First-principles data

crystal & space group & system & theory & remark & result & experiment \\
\hline
ordered In0.75Al0.25P & #115 & - & PBEsol+D3 & - & computed smallest direct gap 1.049 eV & In0.75Al0.25P (alloy, P63mc): band gap 2.05 eV (nanostructure, 300 K, cathodoluminescence) \\
Hg2UO4 & #10 & - & r²SCAN+rVV10 & - & magnetic moment 0.00 μB/atom & - \\
LiCr2O4 & #14 & - & r2SCAN & - & magnetic moment 0.00 μB/atom & - \\
Ni3Sn10As10 & #156 & - & r2SCAN & - & density 6.96 g/cm³; energy above competing phases 98 meV/atom; cohesive energy 3.31 eV/atom; states at Fermi level 0.36 per eV per atom & - \\
NbP5O15 & #5 & - & r2SCAN & - & density 2.79 g/cm³; energy above competing phases 43 meV/atom; cohesive energy 5.41 eV/atom & - \\
KLaPdO3 & C2/m & - & r2SCAN & - & density 5.75 g/cm³; energy above competing phases -14 meV/atom & - \\
MgAl2Si2 & - & thin (11-20)-oriented layer, around 8 Å in thickness, indices relative to the ordered structure's axes, outermost Al exchanged for Tl & HSE06 & doubtful & work function 3.87 eV & - \\
TlF & #176 & - & r2SCAN & - & electronic permittivity by r2SCAN 3.94 & - \\